First-principles data

* Ag3In in No. 164: optB86b-vdW mean atomic volume 18.8 A^3/atom [expt.: Ag3In (Pm-3m): volume = 17.79 Å³/atom (diffraction)]
* V3Co2Ni3Pt4 in I-4m2: r²SCAN mean atomic volume 12.8 A^3/atom
* KCuO in No. 139: r²SCAN mean atomic volume 19.6 A^3/atom [expt.: volume = 19.82 Å³/atom (diffraction)]
* Na2CoMnO4 in No. 74: r²SCAN mean atomic volume 10.0 A^3/atom
* Na4H3Cl in No. 221: PET-OMAD-S (machine-learned potential) mean atomic volume 17.4 A^3/atom
* scheelite-type SrMoO4 in I41/a: PET-OMAD-S (machine-learned potential) mean atomic volume 14.4 A^3/atom [expt.: volume = 14.59 Å³/atom (diffraction)]
* PbHgO2 in R-3m: SevenNet-l3i5 (machine-learned potential) mean atomic volume 22.0 A^3/atom
* MnCoAl2 in No. 123: r²SCAN mean atomic volume 12.4 A^3/atom